Calculated properties

Calculations on the sodium thallium oxide NaTlO2 (R-3m, no. 166) (at 3 gigapascals) with PBE0@PBE yield a theoretical smallest direct gap of 2.665 eV.
With DFT (PBE), we obtain for Ge2SiC (P-4m2, no. 115) ((001)-plane biaxial strain: +1.5%) a density of states within about 0.2 eV of the Fermi level of 0.062 states/eV per atom, an energy relative to the unstrained cell of 4.373 meV/atom and a mean in-plane stress, positive in tension of 2.771 GPa.
Calculations on Na8SnSi6O18 (R-3m, no. 166) (element: Na) with a learned potential, harmonic, on a structure that the potential relaxed and DFT didn't yield a lowest optical phonon at Γ (negative if imaginary) by a learned potential of 33 cm⁻¹, a highest phonon at Γ without the LO shift by a learned potential of 1124 cm⁻¹, a lowest phonon among the waves that double the cell (negative if imaginary) by a learned potential of -103 cm⁻¹, a most imaginary phonon (negative, or 0 if there is none) by a learned potential of -103 cm⁻¹ and a top of the phonon spectrum by a learned potential of 1213 cm⁻¹.
Calculations on the strontium cadmium phosphide SrCd2P2 (P-3m1, no. 164) with WC yield a theoretical band gap of 0.7 eV. As measured, it has a band gap of 1.29 eV (a direct gap, at 298 K, by photoluminescence, on a powder).
Calculations on lithium aluminum ditelluride (LiAlTe2) (I-42d, no. 122) with hybrid DFT (HSE06) yield a theoretical least direct gap of 3.13 eV.
Calculations on C15 HfNi2 (Fd-3m, no. 227) with PET-OMAD-S (machine-learned potential) yield a bulk modulus of 173 GPa.
Calculations on the barium strontium cadmium arsenide BaSrCd4As4 (C2/m, no. 12) with PET-OMAD-S (machine-learned potential) yield a transverse speed of sound in a polycrystal of 2.098 km/s and an elastic Debye temperature of 234.6 K.
Calculations on LuB2C (P4/mbm, no. 127) with DFT (r2SCAN) yield a net magnetic moment of 0.0 μB/atom.